{"formula": "CsUCrH3O8 (P21/c, Z = 4, 296 K, diffraction)", "source": "measured", "unit-cell volume": "843.8 Å³, or 15.07 Å³ per atom"}
{"formula": "YbAlRh (Pnma, 12 atoms per cell, 293 K, diffraction)", "source": "measured", "unit-cell volume": "220.2 Å³, or 18.35 Å³ per atom"}
{"formula": "Sr2LiInB4O10 (P21/c, Z = 4, diffraction)", "source": "measured", "unit-cell volume": "813.3 Å³, or 11.30 Å³ per atom"}
{"formula": "RbFe3H6Se2O14 (R-3m, hexagonal axes, Z = 3, 100 K, diffraction)", "source": "measured", "unit-cell volume": "845.4 Å³, or 10.84 Å³ per atom"}
{"formula": "Ca2Pt3O8 (R-3m, hexagonal axes, 39 atoms per cell, diffraction)", "source": "measured", "unit-cell volume": "512.1 Å³, or 13.13 Å³ per atom"}
{"formula": "PtBr3 (R-3, hexagonal axes, Z = 36, single crystal, single-crystal X-ray diffraction)", "source": "measured", "unit-cell volume": "3897 Å³, or 27.06 Å³ per atom"}
{"formula": "ErMn2 (C14, P63/mmc, Z = 4, X-ray diffraction)", "source": "measured", "unit-cell volume": "209.9 Å³, or 17.49 Å³ per atom"}
{"formula": "NiSi2 (cubic, Fm-3m, Z = 4)", "source": "measured", "unit-cell volume": "158.9 Å³, or 13.24 Å³ per atom"}